Formula	Space group	System	Theory	Result	experimental value
tetragonal Ba2Pt4AgAs3	P-4m2	-	r²SCAN	Ba 5d projected DOS at the Fermi level (states/eV per Ba atom) 0.36; Pt 5d projected DOS at the Fermi level (states/eV per Pt atom) 0.41; Ag 4d projected DOS at the Fermi level (states/eV per Ag atom) 0.062; As 4s projected DOS at the Fermi level (states/eV per As atom) 0.047; As 4p projected DOS at the Fermi level (states/eV per As atom) 0.46	-
orthorhombic BaCaMgTe3	Cmcm	-	r²SCAN + SOC	magnitude of the valence-band spin splitting 0.00 meV; linear-in-k valence-band spin-splitting parameter 0.00 eV Å; energy separation of the spin-split conduction bands 0.00 meV; spin-splitting coefficient αCB 0.00 eV Å	-
monoclinic BaCm(PO4)2	C2/c	-	r²SCAN	total magnetic moment 6 μB per formula unit; magnetization 0.44 T; P(EF) 100 %	-
tetragonal ScBiSe (1 1 0) surface	P4/nmm	t_film = 8.1 Å	HSE	density of states within about 0.2 eV of the Fermi energy 0.505 states/eV per atom	-
triclinic Cu2HgSnS2Se2	P1	-	GAM	heat of formation -0.2 eV atom⁻¹	-
orthorhombic AlPO4	Ima2	-	r²SCAN shifted to the HSE06 gap	RI (long-wavelength limit) 1.39; optical permittivity ε_opt 1.92; RI at 589 nm 1.39; birefringence in the long-wavelength limit 0.001; birefringence (λ = 589 nm) 0.001; Abbe number Vd 86	AlPO4 (P3221): electronic permittivity = 2.32 (in the basal plane, optical value quoted from Weber's handbook); AlPO4 (berlinite, hexagonal, P3121): refractive index = 1.529 (at 589 nm)
4H-SnS2	P63mc	-2% uniaxial deformation along [11-20]	LDA (VWN)	computed smallest valence-to-conduction band gap at the same k-point 1.469 eV	unstrained SnS2 (CdI2 type, P-3m1): smallest direct gap = 2.88 eV (single crystal, forbidden direct transitions, optical absorption)
orthorhombic K3FeO4	Pnma	-	r²SCAN+U	avg. Bader vol. (K) 18.9 Å^3; avg. Bader vol. (Fe) 8.3 Å^3; avg. Bader vol. (O) 17.4 Å^3	-
orthorhombic Ag2CrO4	Pnma	-	HSE	computed smallest direct gap 2.97 eV; calculated density 5.44 g cm⁻³; energy above the convex hull of competing phases 16 meV per atom	density = 5.625 g/cm³ (orthorhombic)
CdHg4S2Se3	Imm2	(100) surface, 8.5 Å film	DFT-LDA	computed band gap 0.7 eV	-
cubic Ba2InSnO6	Fm-3m	-	r²SCAN	O magnetic moment 0.17 μ_B	-
triclinic FeSb2O3Br2	P-1	-	r²SCAN+U+rVV10	O 2p PDOS per atom integrated over occupied states 5.1; occupied O 2p band centre relative to the VBM -4.23 eV; Br 4p PDOS per atom integrated over occupied states 5.5; occupied Br 4p band centre relative to the VBM -2.24 eV	-